BaCd$_2$P$_2$ (space group P-3m1, #164), +1.5% biaxial strain parallel to (11-20) by HSE06@PBE => calculated energy gap 1.24 eV; vs lab value: unstrained BaCd2P2 (P-3m1): band gap = 1.46 eV (powder, photoluminescence)
HfSiO4 (space group I41/amd), F on O's site next to N on O's site by r²SCAN (remark: the host may rearrange around F_O–N_O(-2)) => (0/−2) transition level above the valence band 5.08 eV
amorphous Si$_{0.65}$Ta$_{0.35}$O$_{1.502}$N$_{0.449}$ by HSE (remark: a learned potential made the glass) => calculated E$_g$ (with band tails) 3.521 eV
Cd$_2$SeTe (space group R3m, #160) by LDA (remark: doubtful: the gap is so narrow that the bands may be crossed or inverted) => calculated lowest direct bandgap 0.119 eV
YSc5Au6 (space group Immm) by r²SCAN => plasma frequency ω$_p$ 4.70 eV, rms band velocity at the Fermi level 5.23 ×10⁵ m/s, electrical resistivity times electron MFP 12.2 ×10⁻¹⁶ Ω m², minimum plasma frequency 4.70 eV, largest principal value of ω$_p$ 4.72 eV, resistivity × MFP along the best axis 11.6 ×10⁻¹⁶ Ω m²
In$_4$SbPBi$_2$ (space group I-4, #82), +3% biaxial strain parallel to (001) by GGA-PBEsol => softest optical mode frequency at q = 0 (negative if unstable) 30.58 cm⁻¹
La$_3$AlO$_6$ (space group Cmc2$_1$, #36) by r²SCAN => largest linear electro-optic coefficient 1.73 pm/V, largest EO figure of merit n³r 13.4 pm/V, highest n³r normalized by the relative permittivity in the field direction 0.74 pm/V
MgCdSi2As4 (space group I-4), at 300 K by r²SCAN => frequency ω at which the normalized cumulative κ$_L$ reaches 50% 34 cm⁻¹, frequency ω at which the normalized cumulative κ$_L$ reaches 90% 108 cm⁻¹
LaSb$_3$S$_6$ (space group P2$_1$/m, #11) by r2SCAN+rVV10 => bulk elastic modulus 33 GPa
MgVP2O7 (space group P-1) by r2SCAN+U => Pugh ratio (K/G) 1.52, longitudinal wave speed c$_L$ 6.90 km/s, v$_t$ 4.09 km/s, average sound speed v$_{avg}$ 4.53 km/s, Debye characteristic temperature 606 K, lower limit of lattice thermal conductivity 1.7 W m-1 K-1
MgZrCo (space group Cmcm), at 9 GPa by r²SCAN => mean atomic volume 16.7 Å³/atom
Tl$_3$BS$_3$ (space group P2$_1$/m, #11), S-on-Tl antisite, defect at 4f (0.28, 0.55, 0.67), synthesis conditions under which it forms most readily by r2SCAN with HSE06 band edges (remark: further charges may be stable) => charge-state +3 formation energy (E$_F$ at the VB maximum) 1.03 eV, charge-state +2 formation energy (E$_F$ at the VB maximum) 1.18 eV, charge-state +1 formation energy (E$_F$ at the VB maximum) 0.33 eV, charge-state 0 formation energy (E$_F$ at the VB maximum) 1.09 eV
Tl$_2$HgSiSe$_4$ (space group I-42m, #121) by r²SCAN => bulk elastic modulus 29 GPa
TaNi$_6$Ge (space group P4/mmm, #123) by PET-OMat-S (machine-learned potential) => bulk elastic modulus 195 GPa
Cu3Au-type MnNi$_3$ by r²SCAN => reflectivity (450 nm) 58 %, reflectivity (550 nm) 64 %, reflectivity (633 nm) 53 %, reflectivity (650 nm) 50 %
Hf$_5$Ge$_3$ (space group P6$_3$/mcm, #193), for T = 600 K by r²SCAN => frequency ω at which the normalized cumulative κ$_L$ of 100 nm grains reaches 50% 64 cm⁻¹, frequency ω at which the normalized cumulative κ$_L$ of 100 nm grains reaches 90% 156 cm⁻¹
(001)-oriented CsPO$_2$S surface (space group P-1, #2), S-terminated, with Cs beneath by r2SCAN+rVV10 => vertical relaxation of surface sulfur (negative towards the centre of the slab) 0.04 Å
CuAlTeS (space group I212121), holes by r2SCAN + SOC (remark: The undoped crystal's own electrons and holes change the coefficient by 10 μV/K or more up to 10¹⁸ per cm³ at 900 K, and the second set's often at heavier doping and lower temperature too. Those values hang on the gap, and on giving electrons and holes the same relaxation time. r2SCAN usually makes a gap too narrow. HSE06 gives these bands a gap of 1.65 eV) => S (300 K, doping 1e+18 cm⁻³) 483 uV/K, S (300 K, doping 1e+19 cm⁻³) 302 uV/K, S (300 K, doping 1e+20 cm⁻³) 199 uV/K, S (300 K, doping 1e+21 cm⁻³) 114 uV/K
film of cubic Bi$_{12}$SiO$_{20}$(110) on tetragonal BaTe$_2$(112) by r2SCAN+rVV10 => work of separation per unit area 0.83 J/m2, shortest distance across the interface 2.52 Å, interface dipole potential step ΔV -0.56 eV
lapieite (CuNiSbS$_3$), Sn incorporated on the Sb sublattice by r2SCAN with HSE06 band edges => (0/−1) acceptor level above the valence band 0.16 eV, (0/−1) acceptor level below the conduction band 1.26 eV
RaPtO$_3$ (space group P6$_3$mc, #186) by r²SCAN => Ra-site V$_{zz}$ 23.0 ×10²¹ V/m², electric field gradient asymmetry η at the radium nucleus 0.00, O-site V$_{zz}$ -13.4 ×10²¹ V/m², electric field gradient asymmetry η at the oxygen nucleus 0.28, magnitude of C$_Q$(O) 8.31 MHz, maximum oxygen nuclear quadrupole resonance (NQR) frequency 2.45 MHz
In$_7$AsSb$_6$ (space group I-4m2, #119) by PET-OMAD-S (machine-learned potential) => mean atomic volume 33.7 Å³/atom
Cu2In2O2SSe (space group P4mm) by HSE06+D3(BJ) => calculated energy gap 0.00 eV
Sr$_3$Zn$_4$Ge$_4$ (space group Immm, #71) by r²SCAN => rigidity modulus 42 GPa, Young's modulus (Y) 101 GPa